First-principles data

With r2SCAN+rVV10, we obtain for glassy Si₀.₃₇B₀.₃₄P₀.₂₉Ox (remark: a learned potential made the glass) a S_vib at T = 300 K of 1.65 k_B per atom and a ZPVE of 113 meV atom⁻¹.

Calculations on IrCu₃ (R3̄m) with r2SCAN yield an energy above the convex hull of 53 meV atom⁻¹, a cohesion energy of 4.65 eV atom⁻¹, a DOS at the Fermi level of 0.51 per eV per atom, a band value of the electronic specific heat coefficient of 4.76 mJ/(mol K²), a density of 12.8 g/cm3 and a formation energy per atom including spin-orbit coupling of 0.043 eV atom⁻¹.

Calculations on SrLaRh₄ (F4̄3m) with r2SCAN yield an energy above the convex hull of 0.0 meV atom⁻¹, a cohesion energy of 5.09 eV atom⁻¹, a DOS at the Fermi level of 0.73 per eV per atom, a band value of the electronic specific heat coefficient of 10.32 mJ/(mol K²) and a density of 9.38 g/cm3.

Measurements on InAsO4 (phase not stated) find a heat capacity of 119.32 J/(mol K) (298 K). With r2SCAN, we obtain for InAsO₄ (Pnma) a constant-volume heat capacity at 50 K of 19.8 J/(mol K), a constant-volume heat capacity at 100 K of 48.6 J/(mol K), a constant-volume heat capacity at 200 K of 87.6 J/(mol K), a constant-volume heat capacity at 298 K of 109.2 J/(mol K), a constant-volume heat capacity at 600 K of 135.6 J/(mol K) and a constant-volume heat capacity at 1000 K of 144.0 J/(mol K).

Calculations on MgZnHfO₄ (Imma) with r2SCAN yield a vibrational entropy at 50 K of 8.4 J/(mol K), a vibrational entropy at 100 K of 30.8 J/(mol K), a vibrational entropy at 200 K of 84.0 J/(mol K), a vibrational entropy at 298 K of 132.3 J/(mol K), a vibrational entropy at 600 K of 237.3 J/(mol K) and a vibrational entropy at 1000 K of 322.7 J/(mol K).

Calculations on thiospinel CoRh₂S₄ (Fd3̄m) with r2SCAN yield a constant-volume heat capacity at 50 K of 21.7 J/(mol K), a constant-volume heat capacity at 100 K of 71.4 J/(mol K), a constant-volume heat capacity at 200 K of 131.6 J/(mol K), a constant-volume heat capacity at 298 K of 152.6 J/(mol K), a constant-volume heat capacity at 600 K of 168.7 J/(mol K) and a constant-volume heat capacity at 1000 K of 172.2 J/(mol K).

With r2SCAN+U, we obtain for Na₂Ni(CO₃)(PO₄) (P1) an energy above the convex hull of 59 meV atom⁻¹, a DOS at the Fermi level of 0.15 per eV per atom, a band value of the electronic specific heat coefficient of 4.2 mJ/(mol K²) and a density of 3.02 g/cm3.

Calculations on TiCoGe (P6₃/mmc) with PBEsol+DMFT yield an electronic specific heat coefficient Cel/T of 8.898 mJ/(mol K²).

With r2SCAN, we obtain for NbFeRuSn (F4̄3m) an energy above the convex hull of 74 meV atom⁻¹, a cohesion energy of 5.34 eV atom⁻¹, a DOS at the Fermi level of 0.32 per eV per atom, a band value of the electronic specific heat coefficient of 3.08 mJ/(mol K²), a density of 9.79 g/cm3 and a formation energy per atom including spin-orbit coupling of -0.177 eV atom⁻¹.

Calculations on LaY₆Sc (P4/mmm) with r2SCAN yield an energy above the convex hull of 66 meV atom⁻¹, a cohesion energy of 4.02 eV atom⁻¹, a DOS at the Fermi level of 1.09 per eV per atom, a band value of the electronic specific heat coefficient of 20.56 mJ/(mol K²) and a density of 4.50 g/cm3.

With r2SCAN, we obtain for ScNbMo4 (F-43m) an energy above the convex hull of 54 meV atom⁻¹, a cohesion energy of 5.50 eV atom⁻¹, a DOS at the Fermi level of 0.45 per eV per atom, a band value of the electronic specific heat coefficient of 6.30 mJ/(mol K²) and a density of 8.24 g/cm3.

With r2SCAN, we obtain for BaMnH₉ (P6₃/mmc) a vibrational entropy at 50 K of 18 J/(mol K), a vibrational entropy at 100 K of 46 J/(mol K), a vibrational entropy at 200 K of 97 J/(mol K), a vibrational entropy at 298 K of 136 J/(mol K), a vibrational entropy at 600 K of 240 J/(mol K) and a vibrational entropy at 1000 K of 343 J/(mol K).

With r2SCAN+rVV10, we obtain for La₃YAs₄ (Cmmm) an energy above the convex hull of 18 meV atom⁻¹, a cohesion energy of 5.47 eV atom⁻¹, a DOS at the Fermi level of 0.04 per eV per atom, a band value of the electronic specific heat coefficient of 0.72 mJ/(mol K²) and a density of 5.93 g/cm3.

With r2SCAN, we obtain for Ca₂BiNbO₆ (Cmc2₁) a constant-volume heat capacity at 50 K of 42 J/(mol K), a constant-volume heat capacity at 100 K of 98 J/(mol K), a constant-volume heat capacity at 200 K of 168 J/(mol K), a constant-volume heat capacity at 298 K of 200 J/(mol K), a constant-volume heat capacity at 600 K of 234 J/(mol K) and a constant-volume heat capacity at 1000 K of 243 J/(mol K).

Calculations on Y₂Rh₂ZnAl (Ibam) with r2SCAN yield an energy above the convex hull of 70 meV atom⁻¹, a cohesion energy of 4.82 eV atom⁻¹, a DOS at the Fermi level of 0.60 per eV per atom, a band value of the electronic specific heat coefficient of 8.46 mJ/(mol K²) and a density of 6.84 g/cm3.

With r2SCAN, we obtain for La2FeRhSi2 (P-4m2) an energy above the convex hull of 74 meV atom⁻¹, a cohesion energy of 5.27 eV atom⁻¹, a DOS at the Fermi level of 0.77 per eV per atom, a band value of the electronic specific heat coefficient of 10.80 mJ/(mol K²) and a density of 6.48 g/cm3.

Calculations on WFeP (Pnma) with r2SCAN yield an energy above the convex hull of 24 meV atom⁻¹, a cohesion energy of 5.62 eV atom⁻¹, a DOS at the Fermi level of 0.43 per eV per atom, a band value of the electronic specific heat coefficient of 3.06 mJ/(mol K²), a density of 12.6 g/cm3 and a formation energy per atom including spin-orbit coupling of -0.266 eV atom⁻¹.

Calculations on Ti₃Mo₂Ir (Cmmm) with r2SCAN yield an energy above the convex hull of 49 meV atom⁻¹, a cohesion energy of 5.86 eV atom⁻¹, a DOS at the Fermi level of 0.84 per eV per atom, a band value of the electronic specific heat coefficient of 11.88 mJ/(mol K²), a density of 9.55 g/cm3 and a formation energy per atom including spin-orbit coupling of -0.449 eV atom⁻¹.

With r2SCAN, we obtain for AlBiO4 (Cmmm) a lowest optical-branch frequency at the BZ center (negative for an imaginary mode) of 124.6 1/cm, an average linear thermal expansion coefficient at 300 K of 4.691 ×10⁻⁶ K⁻¹, a mode-averaged Grüneisen parameter at T = 300 K of 1.000, a Cp at 300 K of 110.34 J/(mol K) and an entropy at 298.15 K of 101.82 J/(mol K).

Calculations on CrNb₂O₆ (P4₂/mnm) with r2SCAN+U yield a constant-volume heat capacity at 50 K of 17.1 J/(mol K), a constant-volume heat capacity at 100 K of 58.5 J/(mol K), a constant-volume heat capacity at 200 K of 131.4 J/(mol K), a constant-volume heat capacity at 298 K of 170.1 J/(mol K), a constant-volume heat capacity at 600 K of 207.9 J/(mol K) and a constant-volume heat capacity at 1000 K of 217.8 J/(mol K).

Calculations on RhLi₇ (Fm3̄m) ([001]–[110] shear strain: +2.25%) with PBEsol+DMFT yield an electronic specific heat coefficient Cel/T of 7.488 mJ/(mol K²).

With r2SCAN+rVV10, we obtain for glassy Sn₀.₇₅Ga₀.₁₃Zn₀.₁₂Ox (remark: a learned potential made the glass) a S_vib at T = 300 K of 2.39 k_B per atom and a ZPVE of 68.3 meV atom⁻¹.

With r2SCAN, we obtain for Mn₂RhPt₉ (P4/mmm) an energy above the convex hull of 10 meV atom⁻¹, a cohesion energy of 5.60 eV atom⁻¹, a DOS at the Fermi level of 0.97 per eV per atom, a band value of the electronic specific heat coefficient of 27.4 mJ/(mol K²), a density of 18.19 g/cm3 and a formation energy per atom including spin-orbit coupling of -0.332 eV atom⁻¹.

In the lab, LaP (Fm-3m) shows a heat capacity of 44.36 J/(mol K) (single crystal, 300 K, relaxation calorimetry). With r2SCAN, we obtain for NaCl-type LaP an average linear thermal expansion coefficient at 300 K of 8.349 ×10⁻⁶ K⁻¹, a mode-averaged Grüneisen parameter at T = 300 K of 1.363, a Cp at 300 K of 47.66 J/(mol K) and an entropy at 298.15 K of 67.32 J/(mol K).